NiS (P63/m) / HSE06 / calculated band gap: 0.0 eV; vs expt.: NiS (hexagonal NiAs-type, low-temperature phase, P63/mmc): band gap 0.15 eV (single crystal, optical reflectivity)